Computed values

r2SCAN+rVV10 with HSE06 band edges predicts that Pmn21 Cu2MgSiS4(110) deposited on R-3m KBiS2(10-11) has a band offset VBM(Cu2MgSiS4) − VBM(KBiS2) of -0.38 eV.

DFT (r2SCAN) gives Rh4CuIn3 (P4/mmm) a shear modulus of elasticity of 71.8 GPa, a Young's modulus (Y) of 190 GPa, a Poisson's ratio (μ) of 0.32, a mass density of 11 g/cc, a bulk modulus under hydrostatic loading of 178 GPa and an elastic anisotropy (universal index) of 0.83.

HISS gives CaIrN (P42/mmc) (remark: doubtful: it relaxed to a cell whose proportions differ from the given one's by over 8%; without LO-TO splitting) a highest-frequency Γ mode without LO–TO splitting of 929 1/cm.

r2SCAN+rVV10 predicts that C19H12N2O2 (C2221) has an electron effective mass me* along the a direction of 2.2 mₑ and an electron effective mass along [001] of 12 mₑ.

DFT (r2SCAN) gives MgCN2 (R-3m) (absolute temperature 600 K) a constant-volume heat capacity of 3.14 MJ/(m³ K).

DFT (r2SCAN) predicts that Zn3In2O6 (P21/m) has an E_f of -1.69 eV per atom.

DFT (r2SCAN) gives Fe2AlB2 (P4/mbm) a mean atomic volume of 8.8 Å3/atom. Experimentally, Fe2AlB2 (Cmmm) has a volume of 9.28 Å³/atom (diffraction).

MS1 predicts that Pd_{i}[0] in Ba4PdSeI2 (P2/m) (32-atom supercell) has an electronic density of states near the Fermi level (within about 0.4 eV) of 0.585 states/eV per atom.

DFT (r2SCAN) predicts that the wolframite-type NiMoO4(010) surface has a γ_surf of 0.73 J m-2.

r2SCAN+rVV10 predicts that SrCaLa2Se4 (P2/m) has a resistivity × MFP, worst axis of 28.1 ×10⁻¹⁶ Ω m².

DFT (r2SCAN) gives SrCa3Au (Cm) an elastic constant C44 of 15.6 GPa, an elastic constant C55 of 5.1 GPa, an elastic constant C66 of 13.3 GPa, an elastic constant C15 of -1.4 GPa, an elastic constant C25 of 0.9 GPa and an elastic constant C35 of -1.6 GPa.

hybrid DFT (HSE06) gives the CuGaTeSe(010) surface (Cc) (top layer GaTeSe, then Cu, from the bulk band edges) a conduction band minimum below the vacuum level of 3.99 eV.

DFT (r2SCAN) gives MgAl2SnP4 (Pc) a mean atomic volume of 22.6 Å3/atom.

HISS predicts that a slab model of the (110) surface of CaLaCuGa (≈10 Å thick, Ca → Sr substitution at the outermost Ca sites) has an electronic density of states near the Fermi level (within about 0.2 eV) of 0.361 states/eV per atom.

r2SCAN+U gives K2Ni(CO3)(PO4) (P21/m) an E_f of -1.94 eV per atom.

r2SCAN+U predicts that TlMnMoF6 (P-31c) has a Tl 6s PDOS per atom integrated over occupied states of 1.9, an occupied Tl 6s band centre relative to the VBM of -2.91 eV, a Tl 6p PDOS per atom integrated over occupied states of 0.3, an occupied Tl 6p band centre relative to the VBM of -4.70 eV, a Mn 3d PDOS per atom integrated over occupied states of 5.1 and an occupied Mn 3d band centre relative to the VBM of -2.13 eV.

r2SCAN and r2SCAN+rVV10 predicts that Cd7ZnTe8 (F-43m) (remark: signs depend on the cell's orientation) has a lattice contribution to the linear electro-optic coefficient r41 of 0.62 pm/V.

r2SCAN+U shifted to the HSE06 gap predicts that Ca2Fe2O5 (Ima2) has a photon energy hν at the 1 per micron onset of direct absorption of 3.60 eV, a calculated offset of the absorption onset above the band gap of 0.38 eV, a photon energy hν at the 10 per micron onset of direct absorption of 4.41 eV, an α_direct at λ = 589 nm of 0.00 per μm and a limiting efficiency of a 0.5-micrometre-thick solar cell based on the direct absorption spectrum of 1.1 %.

DFT (r2SCAN) gives ScB12C2 (Imma) a ⟨q_Bader⟩(Sc) of 1.60 e, a ⟨q_Bader⟩(B) of 0.16 e and a ⟨q_Bader⟩(C) of -1.75 e.

hybrid DFT (HSE06) gives In_{Ga} in SrCaPdGa (C2) (on 1 of 7 sublattice sites) (remark: doubtful: it includes the strain energy of another functional's geometry) a substitution energy of 0.15 eV.

r2SCAN+D3(BJ) predicts that Va_{Hg}[0] (site 4 of 7) in CdHg7S3Te5 (P1) (32-atom supercell) has a calculated highest occupied to lowest unoccupied eigenvalue gap of 0.000 eV.

DFT (r2SCAN) predicts that Pt2B (Fm-3m) has a ⟨q_Bader⟩(Pt) of -0.21 e and a ⟨q_Bader⟩(B) of 0.41 e.

DFT (r2SCAN) gives Ru4PdGa5 (P4/mmm) a bulk modulus K of 209 GPa.

DFT (r2SCAN) gives Mn2Co2NiRhGa2 (P-4m2) a bulk modulus K of 178 GPa.

PBEsol+DMFT at 300 K with a fixed double counting gives ScTi3CoPd11 (Amm2) (double counting: fixed, bands: pbesol, kelvin: 300) a spectral weight on magnetic ions normalised to the total at the poorer edge of the DMFT energy gap, assigned 0 if there is no gap or a broad band sets it of 0.00 %.

r2SCAN+rVV10 predicts that Au(111) on Si2N2O(010) (sinoite structure) (remark: this method failed its lab check) has a work of separation of 1.18 J m-2, a work of adhesion (limited to the metal's work of cohesion) of 1.18 J m-2 and a wetting angle θ of 92 degrees.

optB88-vdW predicts that Ni_{i}[0] in Y3NiAl3 (P-1) (vs. pure elements, 28 atoms/cell) (remark: doubtful: it includes the strain energy of another functional's geometry) has a formation enthalpy of -0.04 eV.

r2SCAN+rVV10 with HSE06 band edges predicts that Fm-3m LiF(100) deposited on I4/mmm Ba2SnO4(001), coincidence cell 2 has a band offset VBM(LiF) − VBM(Ba2SnO4) of -3.75 eV and a band offset CBM(LiF) − CBM(Ba2SnO4) of 3.68 eV.

r2SCAN+rVV10 gives GaGeBi2 (P-3m1) an E_f of 0.06 eV per atom.

DFT (r2SCAN) gives YTi2Rh4Al (R-3m) a reflectivity (450 nm) of 44 %, a reflectivity (550 nm) of 51 %, a reflectivity (633 nm) of 52 % and a reflectivity (650 nm) of 54 %.

DFT (r2SCAN) predicts that InIrSe3 (C2/m) has an In rms displacement from equilibrium along a, ⟨u_a²⟩^(1/2), at 298 K of 0.097 Å, a root-mean-square displacement of indium atoms along b at 298 K of 0.096 Å, a root mean square atomic displacement (In, ∥ c, 298 K) of 0.112 Å, an Ir rms displacement from equilibrium along a, ⟨u_a²⟩^(1/2), at 298 K of 0.066 Å, a root-mean-square displacement of iridium atoms along b at 298 K of 0.070 Å and a root mean square atomic displacement (Ir, ∥ c, 298 K) of 0.081 Å.

r2SCAN+U gives CuCoO3 (R-3) a K/μ of 1.87, a speed of sound (longitudinal) of 7.86 km/s, a shear sound velocity of 4.39 km/s, a mean acoustic wave velocity of 4.89 km/s, a ΘD of 701 K and a minimal lattice thermal conductivity (k_min) of 2.1 W/m·K.